PET-MAD-S 1.6 (machine-learned potential) predicts that AgHg$_{2}$InSe$_{3}$Te (space group Cm, no. 8) has an average volume per atom of 30.2 Å³/atom.

rev-vdW-DF2 gives AlAsPY (space group Cc, no. 9) an average volume per atom of 22.2 Å³/atom.

DFT (r2SCAN) predicts that CuAg4S2 (space group R-3m) has an average volume per atom of 18.3 Å³/atom.

hybrid DFT (HSE06) predicts that Sn2Si2Ge (space group R3m) (-0.8% uniaxial strain along [0001]) has an average volume per atom of 26.1 Å³/atom.

r2SCAN+rVV10 gives ordered Cs$_{0.25}$K$_{0.25}$Na$_{0.5}$I (space group P2/m, no. 10) an average volume per atom of 40.7 Å³/atom.

WC predicts that Cs2KZrOF5 (space group I4mm) has an average volume per atom of 19.9 Å³/atom.

In the lab, CdO (Fm-3m) shows a volume of 12.95 Å³/atom (diffraction). DFT (PBEsol) gives CdO (space group P4$_{2}$/mmc, no. 131) an average volume per atom of 16.0 Å³/atom.

DFT (PBEsol) gives Al$_{5}$As$_{3}$Ga$_{2}$P$_{4}$ (space group R3m, no. 160) an average volume per atom of 21.4 Å³/atom.

DFT (r2SCAN) predicts that Ag$_{3}$AlSr$_{2}$Zn$_{4}$ (space group P-4m2, no. 115) has an average volume per atom of 21.4 Å³/atom.

DFT (r2SCAN) predicts that AgY$_{2}$Zn$_{2}$ (space group C2/m, no. 12) has an average volume per atom of 22.0 Å³/atom.

In the lab, C3H9ClSi (P21/m) shows a volume of 11.72 Å³/atom (157 K, diffraction). rVV10 gives C$_{3}$H$_{9}$ClSi (space group P2$_{1}$/m, no. 11) an average volume per atom of 10.7 Å³/atom.

r2SCAN+rVV10 gives ZrEuSb2 (space group R-3m) an average volume per atom of 28.6 Å³/atom.

Experimentally, InI (Cmcm) has a volume of 37.35 Å³/atom (diffraction). DFT (PBE) gives InI (space group Cmcm) an average volume per atom of 39.2 Å³/atom.

DFT (r2SCAN) gives F$_{6}$GeLiRb (space group P312, no. 149) (+1% (11-20) biaxial strain) an average volume per atom of 15.5 Å³/atom.

hybrid DFT (HSE06) predicts that ordered InP$_{0.75}$As$_{0.25}$ (space group P3m1, no. 156) has an average volume per atom of 26.4 Å³/atom.

DFT (r2SCAN) predicts that BeGa$_{2}$S$_{4}$ (space group I-42m, no. 121) has an average volume per atom of 19.3 Å³/atom.

DFT (r2SCAN) gives O$_{4}$PoRb$_{4}$ (space group P-1, no. 2) an average volume per atom of 23.5 Å³/atom.

Experiment gives As3Ir (Im-3) a volume of 18.97 Å³/atom (diffraction). PBE+D3 predicts that As$_{3}$Ir (space group Im-3, no. 204) has an average volume per atom of 19.2 Å³/atom.

PET-MAD-S 1.6 (machine-learned potential) predicts that Na2MgSbH (space group P4/mmm) has an average volume per atom of 19.1 Å³/atom.

DFT (r2SCAN) gives B$_{3}$Ni$_{2}$Pt (space group Cmcm, no. 63) an average volume per atom of 8.9 Å³/atom.

DFT (r2SCAN) gives InSnTe (space group R-3m, no. 166) an average volume per atom of 37.1 Å³/atom.

MACE-MPA-0 (machine-learned potential) gives La$_{6}$N$_{2}$Sn$_{3}$ (space group I4/mmm, no. 139) an average volume per atom of 29.6 Å³/atom.

HISS predicts that Ir$_{5}$Pd$_{5}$Ta$_{2}$ (space group P2/m, no. 10) (1/1 superlattice) has an average volume per atom of 14.6 Å³/atom.

SG4 predicts that Cu$_{3}$Mg$_{2}$Sc$_{2}$Zn (space group P-4m2, no. 115) has an average volume per atom of 16.1 Å³/atom.